When NiSi3P4 (I-42m) ((001) plane strained biaxially by +2%) is calculated with SevenNet-0 (machine-learned potential), the E_strain is 2.654 meV atom⁻¹ and the mean in-plane normal stress in the tension-positive convention is 1.233 GPa. When TiZrC2 (I41/amd) (on the lattice of HfZrC2) is calculated with DFT (PBEsol), the ρph(300 K) in the ab plane is 39.94 μΩ·cm, the c-axis ρe-ph at room temperature is 33.63 μΩ·cm, the λep is 0.339 and the average distance an electron travels between collisions at room temperature is 8.964 nm. When InAl2Sb3 (I-4m2) is calculated with DFT (PBEsol), the orientationally averaged effective hole mass (harmonic average) is 0.116 m_0. We ran HSE06 hybrid DFT on BiNbO4 (Cmc2_1) and found that its high-frequency dielectric constant is 5.32, its lowest zone-center optical phonon frequency is -110 1/cm and its maximum phonon frequency ω_max at Γ (with NAC) is 974 1/cm. When Cs2TeO4 (Pnma) is calculated with r2SCAN+rVV10, the heat of formation is -1.58 eV atom⁻¹. We ran DFT (PBEsol) on K4BeP2 (R-3m) and found that its lattice parameter a is 5.513 Å, its c-axis lattice parameter is 25.01 Å, its mass per unit volume is 1.721 g/cm3 and its nearest-neighbor distance averaged over all atoms is 2.720 Å. As measured, it has a = 5.588, c = 25.132 Å (diffraction). We ran DD-RSH-CAM with spin-orbit coupling on RaBaSiS4 (Pnma) and found that its computed difference between the lowest direct and fundamental band gaps (E_dir − Eg) in DD-RSH-CAM is 0.01 eV. We ran r2SCAN+rVV10 on RbH2I2Br (Cm) and found that its computed bandgap is 4.32 eV. We ran r2SCAN+rVV10 on Li2(HF)2(HF2)2·H2O (C2) and found that its mass per unit volume is 1.66 g/cm3, its energy relative to competing phases is 70 meV atom⁻¹ and its cohesive energy is 3.63 eV atom⁻¹. When Fe2TiO5 (Cc) (transition: Néel) is calculated with r2SCAN+U fit to orders, Monte Carlo, the antiferromagnetic ordering temperature T_N by total-energy mapping is 379 K. We ran r2SCAN meta-GGA on LiFe6PdN2 (P42/mmc) and found that its mass per unit volume is 7.14 g/cm3, its cohesive energy is 4.49 eV atom⁻¹ and its density of states at the Fermi energy is 0.478 per eV per atom. We ran PBEsol, for the best-conducting or the mean polarisation on Au5Ga4Sb3 (R-3m) (wavelength: 633, thickness: 10) and found that its lowest plasmon resonance energy (max-conductivity or avg. polarization) is 12.96 eV. We ran DFT (PBEsol) on ordered Mg0.75Zn0.25O (Pm-3m) ((001) plane strained biaxially by -2%) and found that its bulk modulus K is 182 GPa. When SiN (Pbca) is calculated with r2SCAN meta-GGA, the heat of formation is -0.97 eV atom⁻¹. When rorisite (CaFCl) (P4/nmm) is calculated with DFT (PBEsol), the lowest optical-branch frequency at the BZ center (negative for an imaginary mode) is 140.6 1/cm, the lattice thermal conductivity at room temperature, averaged over x, y and z is 3.425 W/(m K), the in-plane (⊥ c) lattice thermal conductivity at room temperature is 4.110 W/(m K), the lattice thermal conductivity κL along c at room temperature is 2.055 W/(m K) and the direction-averaged lattice contribution to the thermal conductivity at room temperature with every element isotopically pure is 3.463 W/(m K). When rock-salt NaBr (Fm-3m) is calculated with DFT-LDA, the orientationally averaged effective hole mass (harmonic average) is 0.921 m_0. When TlBiF4 (I4_1/amd) is calculated with r2SCAN meta-GGA, the mass per unit volume is 7.77 g/cm3, the energy relative to competing phases is 69 meV atom⁻¹ and the cohesive energy is 3.64 eV atom⁻¹. When hexagonal La2O3 (P-3m1) is calculated with DFT (PBE), the computed bandgap is 3.86 eV. Experimentally, it has a band gap of 6.0 eV (indirect, approximate). When half-Heusler TiNiGe is calculated with DFT-LDA, the heat of formation is -0.78 eV atom⁻¹. When NbRuGa2 (I-4m2) (on the lattice of NbRuAl2) is calculated with PET-OMat-S (machine-learned potential), the lowest optical-branch frequency at the BZ center (negative for an imaginary mode) is 108.1 1/cm. When Cs2Ag2HfTe4 (C222) is calculated with r2SCAN+rVV10, the mass per unit volume is 5.98 g/cm3, the energy relative to competing phases is -30 meV atom⁻¹ and the cohesive energy is 3.64 eV atom⁻¹. When β-BeO ((001) plane strained biaxially by +2%) is calculated with DFT (PBE), the static dielectric constant is 7.5. In the lab, unstrained BeO (P63mc) shows a static permittivity of 7.35 (293 K, dielectric measurement at 2 MHz). When NiCrF4 (Cmmm) is calculated with r2SCAN+U, the heat of formation is -2.46 eV atom⁻¹. We ran r2SCAN meta-GGA on NiAs-type PdSb and found that its solar absorptance αs (flat surface) is 28 %, its localised surface plasmon Q factor (−ε1/ε2) for 800 nm light is 0.79, its power reflection coefficient at 800 nm is 73 %, its daylight transmittance at a film thickness of 10 nm is 29 % and its reflectance difference between polarizations at 800 nm is 11 points.